Simulation summary

## SrPdAg4 (P-6m2)
r2SCAN meta-GGA results
average volume per atom: 20.8 Å³/atom

## Hg$_6$TeS$_5$ (P31m)
Stillinger-Weber (force field) results
average volume per atom: 26.4 Å³/atom

## LaMn$_2$GeSi (I4mm)
r2SCAN meta-GGA results
average volume per atom: 19.1 Å³/atom

## InSe (Pnnm)
DFT (PBEsol) results
average volume per atom: 25.3 Å³/atom

## Zn15Pb2Ge15As32 (P-4), no spin
HSE06 hybrid DFT results
average volume per atom: 23.6 Å³/atom

## BaPtGa$_3$ intermetallic (Cmcm)
r2SCAN meta-GGA results
average volume per atom: 21.7 Å³/atom

## 2H β-CuCNS
DFT-LDA results
average volume per atom: 15.8 Å³/atom
experimental value: CuCNS (Pbca): volume 16.53 Å³/atom (diffraction)

## ZnWN2 (P63mc)
MACE-MPA-0 (machine-learned potential) results
average volume per atom: 10.7 Å³/atom